BaPd(PO4)2 (C2/m) / r2SCAN + SOC (remark: The undoped crystal's own electrons and holes change the coefficient by 10 μV/K or more up to 10¹⁸ per cm³ at 900 K, and the second set's often at heavier doping and lower temperature too. Those values hang on the gap, and on giving electrons and holes the same relaxation time. r2SCAN usually makes a gap too narrow. HSE06 gives these bands a gap of 2.62 eV) / σ/τ (undoped, best-conducting axis, 600 K): 0.00012 ×10¹⁸ per Ω m s / σ/τ (undoped, best-conducting axis, 900 K): 0.012 ×10¹⁸ per Ω m s / undoped σ/τ along the second-best conducting axis at 600 K: 3e-05 ×10¹⁸ per Ω m s / undoped σ/τ along the second-best conducting axis at 900 K: 0.0029 ×10¹⁸ per Ω m s / undoped electrical conductivity normalised by relaxation time τ (third principal axis, 600 K): 5.6e-06 ×10¹⁸ per Ω m s / undoped electrical conductivity normalised by relaxation time τ (third principal axis, 900 K): 0.00044 ×10¹⁸ per Ω m s
Au8SF6 (R-3) / hybrid DFT (HSE06) / theoretical energy gap: 1.23 eV
RbB2NbO6 (R-3) / DFT-PBEsol / Hill-averaged shear modulus G_H: 31.64 GPa / modulus of elasticity (Hill average): 78.33 GPa / second-order elastic constant C11: 200.0 GPa / second-order elastic constant C12: 21.93 GPa / second-order elastic constant C13: 34.81 GPa
BaSr2Mn2Si4O14 (C2) / r2SCAN+U / atomic volume: 12.8 Å3/atom; vs observed: volume 12.64 Å³/atom (diffraction)
Heusler Co2MnSi (Fm-3m) / DFT (r2SCAN) / volume scaling exponent of the magnetic moment: 0.27 / bulk modulus under hydrostatic loading: 237 GPa
Ba2Mg16Al (R3m) / DFT (r2SCAN) / highest phonon energy ħω_max: 39 meV
K4Er3ScO8 (R-3m), N on O's site, site 18h at 0.16 0.84 0.56 / r2SCAN with HSE06 band edges (remark: further charges may be stable) / photoluminescence linewidth at 300 K for recombination of a conduction-band electron with the defect in charge state 0: 0.65 eV
Co3W(PO4)6 (P1) / r2SCAN+U / avg. Bader charge (Co): 1.94 e / avg. Bader charge (W): 3.35 e / avg. Bader charge (P): 3.90 e / avg. Bader charge (O): -1.36 e
PbTi2O5 (Pmmn) / DFT (r2SCAN) / crystallographic density D_x: 5.78 g cm⁻³ / energy above the convex hull of competing phases: 39 meV per atom / cohesive energy of the solid: 6.10 eV atom⁻¹
KPrPdO3 (C2/m) / hybrid DFT (HSE06) / high-frequency relative permittivity: 4.38 / optical index n: 2.09 / birefringence Δn: 0.329 / sub-gap reflectivity R: 0.125 / electronic polarizability: 12.0 Å³ per formula unit
Zr2Ru (P4/mmm) / DFT (r2SCAN) / Ru-site V_zz: -0.56 ×10²¹ V/m² / asymmetry parameter η of the Ru EFG tensor: 0.00 / size of the Ru NMR quadrupolar coupling C_Q: 6.27 MHz / highest pure quadrupole resonance frequency of ruthenium: 1.88 MHz
Zn2SbPI2 (Pm) / PBEsol+D3 / mixing enthalpy with respect to Cmcm ZnSbI and Cmcm ZnPI: 19.67 meV per atom
Sc5Ag3 (P4/mmm) / DFT (r2SCAN) / Drude plasma energy ħΩ_p: 3.25 eV / root-mean-square Fermi velocity: 3.66 ×10⁵ m/s / electrical resistivity times electron MFP: 18.9 ×10⁻¹⁶ Ω m² / lowest free-carrier plasma energy: 1.14 eV / maximum Drude plasma frequency: 3.90 eV / electrical resistivity times electron mean free path (ρ·λ) for transport along the best axis: 13.4 ×10⁻¹⁶ Ω m²
BaPt2S3 (P4_12_12), 300 K / DFT (r2SCAN) / cubic anharmonicity of the forces at classical thermal amplitudes as a percentage of the harmonic term: 16 / percentage contribution of four-phonon processes to the scattering of heat-carrying phonons: 11 / percentage of lattice thermal conductivity from wave-like tunnelling: 17
Au2CoSn (P4/mmm) / DFT-PBEsol / atomic volume: 17.1 Å3/atom
C40 CrSi2 / DFT (r2SCAN) (remark: without LO-TO splitting) / maximum zone-center phonon frequency (no LO-TO splitting): 492 cm^-1; vs observed: highest zone-centre phonon 456 cm⁻¹ (single crystal, 295 K, circularly polarised Raman)